Benchmark for CaCu5-type LaNi5

Density. Calculations give 8.66 g/cm³ with r2SCAN+rVV10, 8.751 g/cm³ with DFT (PBEsol), 8.32 g/cm³ with DFT (PBE) and 8.56 g/cm³ with r2SCAN meta-GGA. Experiment gives 8.27 g/cm³ (CaCu5 type, calculated from unit cell).

Debye temperature. Calculations give 373 K with r2SCAN meta-GGA. Measurements give 351 K (Haucke compound, polycrystal, calorimetric, low-temperature calorimetry).

C13. Calculations give 91 GPa with optB88-vdW, 79.7 GPa with revPBE, 77.1 GPa with RPBE, 78.8 GPa with BEEF-vdW, 88.2 GPa with rVV10, 78.4 GPa with BLYP, 87 GPa with DFT (PBE), 99.9 GPa with r2SCAN+D3, 84.1 GPa with HSEsol, 94.5 GPa with optB86b-vdW, 100 GPa with r2SCAN+rVV10, 96.4 GPa with r2SCAN meta-GGA, 93.3 GPa with revPBE+D3 and 95.9 GPa with vdW-DF3-opt2. In the lab it is 84.8 GPa (hexagonal).

C44. Calculations give 46.2 GPa with vdW-DF2, 64.2 GPa with rev-vdW-DF2, 59.2 GPa with HSEsol, 68 GPa with r2SCAN+D4, 48.9 GPa with BLYP, 73.5 GPa with revPBE+D3, 66.1 GPa with r2SCAN meta-GGA, 59 GPa with revPBE, 69.6 GPa with r2SCAN+D3, 69.1 GPa with r2SCAN+rVV10, 61.9 GPa with DFT (PBE), 58.4 GPa with BEEF-vdW, 62.4 GPa with HSE06+D3 and 60.2 GPa with optB88-vdW. In the lab it is 59.9 GPa (hexagonal).

Lattice constant c. Calculations give 4.063 Å with HSE06+D3, 3.92 Å with r2SCAN+D3, 3.95 Å with vdW-DF3-opt2, 4.086 Å with HSE06 hybrid DFT, 3.931 Å with vdW-DF-cx, 3.983 Å with DFT (PBE), 3.973 Å with optB88-vdW, 3.931 Å with r2SCANh, 3.92 Å with AM05, 3.94 Å with r2SCAN meta-GGA, 3.865 Å with DFT-LDA, 3.921 Å with DFT (PBEsol), 4.071 Å with HSEsol and 4.023 Å with RPBE. Measurements give 3.984 Å, 3.983 Å, 3.96 Å (CaCu5 type) and 3.987 Å (quoted from Buschow and van Mal).

Shear modulus. Calculations give 43.5 GPa with vdW-DF2, 46 GPa with B3LYP, 57.3 GPa with rVV10, 60.7 GPa with rev-vdW-DF2, 45.9 GPa with BLYP, 60.8 GPa with vdW-DF3-opt2, 66.1 GPa with PBE+D3, 64.2 GPa with r2SCAN+D4, 58.6 GPa with DFT (PBE), 61.9 GPa with optB86b-vdW, 54.8 GPa with RPBE, 65.1 GPa with r2SCAN+rVV10, 62.2 GPa with r2SCAN meta-GGA and 55.9 GPa with revPBE. In the lab it is 55.5 GPa (single crystal) and 62.34 GPa (polycrystal, 0 K, resonant ultrasound).

C33. Calculations give 255 GPa with rVV10, 205 GPa with vdW-DF2, 280 GPa with r2SCAN meta-GGA, 286 GPa with PBE+D3, 292 GPa with r2SCAN+rVV10, 238 GPa with RPBE, 240 GPa with HSEsol, 259 GPa with optB88-vdW, 293 GPa with r2SCAN+D3, 294 GPa with revPBE+D3, 260 GPa with DFT (PBE), 249 GPa with HSE06+D3, 268 GPa with vdW-DF3-opt2 and 244 GPa with revPBE. Experiment gives 230 GPa (hexagonal).

Bulk modulus. Calculations give 116 GPa with B3LYP, 136 GPa with DFT (PBE), 147 GPa with r2SCAN meta-GGA, 111 GPa with HSE06 hybrid DFT, 128 GPa with PET-OMat, Reuss's bound at 300 K, on a structure that the potential relaxed and DFT didn't, 125 GPa with BEEF-vdW, 148 GPa with PBE+D3, 136 GPa with rVV10, 140 GPa with optB88-vdW, 142 GPa with HSEsol, 151 GPa with r2SCAN+D4, 144 GPa with HSE06+D3, 139 GPa with r2SCAN, Reuss's bound at 300 K and 126 GPa with revPBE. Measurements give 127 GPa (hexagonal) and 126.8 GPa (single crystal).

C11. Calculations give 226 GPa with r2SCAN+D3, 224 GPa with r2SCAN+rVV10, 230 GPa with revPBE+D3, 162 GPa with vdW-DF2, 215 GPa with vdW-DF3-opt2, 223 GPa with HSEsol, 189 GPa with revPBE, 202 GPa with DFT (PBE), 215 GPa with r2SCAN meta-GGA, 205 GPa with optB88-vdW, 182 GPa with B3LYP, 213 GPa with rev-vdW-DF2, 185 GPa with RPBE and 216 GPa with optB86b-vdW. Experiment gives 190 GPa (hexagonal).

C12. Calculations give 113 GPa with optB88-vdW, 118 GPa with r2SCAN+D3, 129 GPa with HSE06+D3, 98.8 GPa with revPBE, 108 GPa with rVV10, 115 GPa with PBE+D3, 108 GPa with B3LYP, 116 GPa with optB86b-vdW, 130 GPa with HSEsol, 95.9 GPa with RPBE, 107 GPa with DFT (PBE), 114 GPa with r2SCAN meta-GGA, 114 GPa with revPBE+D3 and 117 GPa with r2SCAN+D4. In the lab it is 96.9 GPa (hexagonal).